DFT results

cubic ordered In$_{0.75}$Al$_{1.25}$O$_{3}$ (#230)
functional: DFT-HSE06
calculated band gap: 4.22 eV

rhombohedral Au$_{3}$Na$_{2}$KSbP (#160), +1.6% biaxial strain in (0001), no Poisson relaxation
functional: DFT-HSE06
calculated band gap: 0.95 eV

Sc2WMn6 (I41/amd)
functional: DFT-PBEsol
calculated band gap: 0.00 eV

tetragonal Bi$_{2}$Ca$_{2}$Sr$_{2}$O (#139)
functional: DFT-HSE06
calculated band gap: 1.32 eV

triclinic Cu$_{31}$LaCa$_{16}$O$_{64}$ (#2)
functional: r2SCAN+U
calculated band gap: 0.60 eV

monoclinic AlMnCaF$_{7}$ (#10)
functional: r2SCAN+U
calculated band gap: 4.64 eV

monoclinic SnCuLiS$_{3}$ (#11)
functional: DFT-HSE06
calculated band gap: 1.15 eV

orthorhombic PdNiMg$_{2}$As$_{2}$ (#72)
functional: DFT-HSE06
calculated band gap: 0.00 eV

monoclinic Hg$_{3}$Pt$_{2}$Se$_{2}$Te$_{3}$ (#12)
functional: DFT (LDA)
calculated band gap: 0.00 eV

Ge4Si (I41/amd), (101) surface, 11.8 Å film, hydrogen-capped
functional: DFT-HSE06
calculated band gap: 1.45 eV
observed: bulk Ge0.8Si0.2 (diamond, random alloy, Fd-3m): band gap 0.85 eV (300 K)

MnHfF6 (C2/m)
functional: DFT-HSE06
calculated band gap: 5.87 eV

tetragonal Pt$_{2}$MnHf (#139)
functional: AM05
calculated band gap: 0.00 eV